{"compound": "CaZnSn", "space_group": "P63/mmc", "system": "mobile holes (h⁺)", "method": "HSE06 + spin-orbit coupling", "Seebeck coefficient at 300 K (doping 1e+18 per cm³) [μV/K]": -34, "Seebeck coefficient at 300 K (doping 1e+19 per cm³) [μV/K]": -33, "Seebeck coefficient at 300 K (doping 1e+20 per cm³) [μV/K]": -22, "Seebeck coefficient at 300 K (doping 1e+21 per cm³) [μV/K]": 25}
{"compound": "Tl6PbCl8", "space_group": "R-3", "method": "HSE06", "calculated band gap [eV]": 4.06}
{"compound": "γ-Ge3N4", "space_group": "Fd-3m", "system": "+1% uniaxial strain along [001]", "method": "PBEsol", "remark": "without LO-TO splitting", "highest zone-center phonon [cm⁻¹]": 820, "observed": "unstrained Ge3N4 (Fd-3m): highest zone-centre phonon = 856 cm⁻¹ (powder, Raman spectroscopy)"}
{"compound": "Rb2Ag2ThO4", "space_group": "C2/m", "method": "SevenNet-l3i5 (machine-learned potential)", "shear modulus (Hill average) [GPa]": 18.25, "Young's modulus (Hill average) [GPa]": 48.55, "Poisson's ratio (Hill average)": 0.330, "longitudinal speed of sound in a polycrystal [km/s]": 3.408, "transverse speed of sound in a polycrystal [km/s]": 1.717, "elastic Debye temperature [K]": 210.0}
{"compound": "Na2VSiO4(CO3)", "space_group": "P21/m", "method": "HSE06", "sizes of the largest moments within atomic spheres (V) [μB]": 0.78}
{"compound": "Mg2SnO4", "space_group": "C2/m", "method": "LDA", "volume [Å³ per atom]": 12.6}
{"compound": "MnFeGe2", "space_group": "Cmmm", "method": "PBEsol", "calculated band gap [eV]": 0.00}
{"compound": "ordered BaHf0.5Ti0.5O3", "space_group": "Fm-3m", "method": "r²SCAN", "electrons per atom (filled shells, Ba 5p)": 5.9, "band centre from the valence band top (filled shells, Ba 5p) [eV]": -10.28, "electrons per atom (filled shells, Hf 5d)": 1.8, "band centre from the valence band top (filled shells, Hf 5d) [eV]": -2.85, "electrons per atom (filled shells, Ti 3d)": 2.0, "band centre from the valence band top (filled shells, Ti 3d) [eV]": -2.89}
{"compound": "Zn8WTe7O32", "space_group": "C2", "system": "(10-1) surface", "method": "r²SCAN", "surface energy [J/m²]": 1.01}
{"compound": "Mg2AuGe", "space_group": "P4/mmm", "method": "r²SCAN", "resistivity times mean free path along worst axis [×10⁻¹⁶ Ω m²]": 9.27}
{"compound": "amorphous Co50Fe25Si25", "method": "r²SCAN", "remark": "a learned potential made the glass; some cells are partly ordered", "density [g/cm³]": 7.41}
{"compound": "Y6RuI10", "space_group": "P-1", "system": "(010) surface, ending in I over I and YI", "method": "r2SCAN+rVV10", "calculated gap at face [eV]": 0.29}
{"compound": "Co3Pt6Ni2Pd", "space_group": "P-1", "method": "PBEsol+DMFT", "largest lasting moment of a d shell in the paramagnet [μB]": 1.731, "largest instantaneous moment of a d shell [μB]": 1.938}
{"compound": "film of tetragonal W5Si3(100) on cubic TiC(100)", "method": "r2SCAN+rVV10", "work of separation [J/m²]": 2.25, "shortest distance across [Å]": 2.19, "contact potential [eV]": -0.15}
{"compound": "Rb4Ce3NpS8", "space_group": "R-3m", "method": "r2SCAN+rVV10", "magnetisation [T]": 0.17}
{"compound": "LaTaN2O", "space_group": "Pmc21", "system": "P on the N site (4-fold site), 1 in 16", "method": "GW (G₀W₀@r2SCAN)", "calculated widest gap near the Fermi level [eV]": 1.495, "calculated gap between filled and empty levels [eV]": 1.495, "observed": "undoped LaTaN2O (perovskite): optical gap = 2.0 eV (powder, 298 K, diffuse reflectance onset)"}
{"compound": "V2O3(SeO4)2", "space_group": "C2/c", "system": "Mo on the vanadium site", "method": "r2SCAN with HSE06 band edges", "zero phonon line (hole capture at charge 0) [eV]": 2.85, "relaxation energy (hole capture at charge 0) [eV]": 0.58, "mean phonon energy (hole capture at charge 0) [meV]": 96, "lower bound on the Huang Rhys factor (hole capture at charge 0)": 6.0, "emission peak if radiative (hole capture at charge 0) [eV]": 2.27}
{"compound": "Mg3RhAl3Si2", "space_group": "P31m", "system": "neutral interstitial B atom, 54-atom cell, from the pure elements", "method": "BEEF-vdW", "remark": "doubtful: it includes the strain energy of another functional's geometry", "formation energy [eV]": 0.98}
{"compound": "CaGa2Se4", "space_group": "Cccm", "method": "r2SCAN and r2SCAN+rVV10", "electronic permittivity": 6.34, "ionic permittivity": 5.33, "refractive index": 2.52, "birefringence": 0.335, "reflectance below the gap": 0.186, "electronic polarisability [Å³ per formula unit]": 26.7}
{"compound": "CuReO4", "space_group": "I41cd", "method": "r²SCAN", "energy above hull [meV/atom]": 1, "cohesive energy [eV/atom]": 5.23, "density [g/cm³]": 5.84, "formation energy with spin-orbit coupling [eV/atom]": -1.421, "observed": "CuReO4 (phase not stated): density = 5.7 g/cm³"}
{"compound": "RbCu3OSe", "space_group": "P3m1", "method": "MACE-MPA-0 (machine-learned potential)", "volume [Å³ per atom]": 23.8}
{"compound": "bilayer with HfSeS on top of GeSe", "method": "r2SCAN+rVV10", "binding energy [meV/Å²]": 17.14, "spacing [Å]": 3.248, "interface dipole [eV]": 0.132}
{"compound": "Ba2Sr3InGa5", "space_group": "P-6m2", "system": "La on the Sr site (14-fold site), 1 in 12", "method": "HSE06", "density of states within about 0.4 eV of the Fermi level [states/eV per atom]": 0.480}
{"compound": "La2Hf2O7", "space_group": "C2/m", "method": "r²SCAN", "volume [Å³ per atom]": 17.9}
{"compound": "NbMnNi", "space_group": "Amm2", "method": "r²SCAN", "formation energy [eV per atom]": -0.14}
{"compound": "Rb3AuSi4", "space_group": "Pmmn", "method": "r²SCAN", "remark": "without LO-TO splitting", "highest zone-center phonon [cm⁻¹]": 468}
{"compound": "MgAu2Ga", "space_group": "P63/mmc", "system": "(10-12) slab, outermost layer a half layer of Au, subsurface MgAu", "method": "r²SCAN", "tensile surface stress averaged over directions [N/m]": 0.2}
{"compound": "MgAu5", "space_group": "C2/m", "method": "r²SCAN", "interband ε2 (3 eV)": 8.6, "interband ε2 (5 eV)": 4.5}
{"compound": "Li3Fe2(PO4)3", "space_group": "R-3", "method": "r2SCAN+U", "energy above hull [meV/atom]": 6, "density [g/cm³]": 3.07}
{"compound": "CeCu2Zn3", "space_group": "P6/mmm", "system": "(10-11) slab, outermost layer Cu, subsurface CeZn2", "method": "r²SCAN", "work function [eV]": 3.76}
{"compound": "Cs2CrSe3", "space_group": "Cmcm", "method": "r²SCAN", "formation energy [eV per atom]": -1.08}
{"compound": "Sr7Mg", "space_group": "Fm-3m", "method": "r²SCAN", "density [g/cm³]": 2.55}